{"compound": "AcLa3O4Cl4", "space_group": "Pmm2", "method": "r2SCAN", "ΔH_f [eV/atom]": -3.5}
{"compound": "RbTl(BH4)2", "space_group": "R-3m", "method": "r2SCAN", "ΔH_f [eV/atom]": -0.3}
{"compound": "CsNaY2In(O2)F9", "space_group": "Amm2", "method": "r2SCAN+rVV10", "ΔH_f [eV/atom]": -3.4}
{"compound": "η-carbide Fe2W4C", "method": "r2SCAN", "ΔH_f [eV/atom]": 0.1}
{"compound": "ZnTlAsO4", "space_group": "P21", "method": "r2SCAN", "ΔH_f [eV/atom]": -1.4}
{"compound": "PbxSr1−xS (x = 0.255)", "space_group": "Fm-3m", "system": "random solid solution", "method": "r2SCAN+rVV10", "ΔH_f [eV/atom]": -2.0}
{"compound": "CsCl3", "space_group": "R-3m", "method": "LDA", "ΔH_f [eV/atom]": -1.5}
{"compound": "AgThNaAs2", "space_group": "P3m1", "method": "r2SCAN", "ΔH_f [eV/atom]": -0.9}
{"compound": "Rh6WMo", "space_group": "P-6m2", "method": "PBEsol", "ΔH_f [eV/atom]": -0.3}
{"compound": "AuNdO3", "space_group": "Pbcm", "method": "r2SCAN", "ΔH_f [eV/atom]": -2.0}
{"compound": "Mg3Pt2Sn2", "space_group": "R-3m", "method": "PET-OMat-S (machine-learned potential)", "ΔH_f [eV/atom]": -0.6}
{"compound": "Pt2Ta3Ti3", "space_group": "Pmm2", "method": "r2SCAN", "ΔH_f [eV/atom]": -0.6}
{"compound": "Pb3GeSn2S2Se4", "space_group": "Amm2", "method": "PBEsol", "ΔH_f [eV/atom]": -0.4}
{"compound": "LaAu10Al2", "space_group": "Fmmm", "method": "r2SCAN", "ΔH_f [eV/atom]": -0.4}
{"compound": "Ga2Hf4CN", "space_group": "P-3m1", "method": "r2SCAN", "ΔH_f [eV/atom]": -1.0}
{"compound": "AlY2Ge3", "space_group": "Pnma", "method": "r2SCAN", "ΔH_f [eV/atom]": -0.7}
{"compound": "InCd2LiSe4", "space_group": "I-42m", "method": "PBEsol", "ΔH_f [eV/atom]": -0.7}
{"compound": "C11H8Fe2O8S3", "space_group": "P-1", "method": "r2SCAN+rVV10", "ΔH_f [eV/atom]": -0.5}
{"compound": "AgPt3Ba2Ge4", "space_group": "P-4m2", "method": "r2SCAN", "ΔH_f [eV/atom]": -0.7}
{"compound": "AgMnSc2C", "space_group": "P4/mmm", "method": "WC", "remark": "doubtful: it includes the strain energy of another functional's geometry", "ΔH_f [eV/atom]": -0.4}
{"compound": "CuKSbCl6", "space_group": "P1", "method": "r2SCAN+rVV10", "ΔH_f [eV/atom]": -1.2}
{"compound": "B2 YIr", "space_group": "Pm-3m", "method": "r2SCAN", "ΔH_f [eV/atom]": -0.9, "measured": "formation enthalpy -132 kJ/mol (powder, direct synthesis calorimetry at 1473 K)"}
{"compound": "SnCdCuK2Cs2As", "space_group": "Pmma", "method": "r2SCAN", "ΔH_f [eV/atom]": -0.3}
{"compound": "LiScAuAl", "space_group": "F-43m", "method": "rev-vdW-DF2", "ΔH_f [eV/atom]": -0.7}
{"compound": "TaBe2KO5", "space_group": "R3m", "method": "r2SCAN", "ΔH_f [eV/atom]": -2.8}
{"compound": "Co3MnLa2", "space_group": "Cmcm", "method": "r2SCAN", "ΔH_f [eV/atom]": 0.1}
{"compound": "InZnTi", "space_group": "P63/mmc", "method": "HSE06", "ΔH_f [eV/atom]": -0.1}
{"compound": "NiPtSi", "space_group": "P4/nmm", "method": "vdW-DF-cx", "remark": "doubtful: it includes the strain energy of another functional's geometry", "ΔH_f [eV/atom]": -0.7}
{"compound": "Cu5K2Te5", "space_group": "Cmcm", "method": "r2SCAN", "ΔH_f [eV/atom]": -0.4}
{"compound": "Ga2HfSc2", "space_group": "P4/mbm", "method": "r2SCAN", "ΔH_f [eV/atom]": -0.5}
{"compound": "SnMg3Sc4", "space_group": "R-3m", "method": "r2SCAN", "ΔH_f [eV/atom]": -0.2}
{"compound": "AlHf4C3", "space_group": "P63/mmc", "method": "PBEsol", "ΔH_f [eV/atom]": -0.9}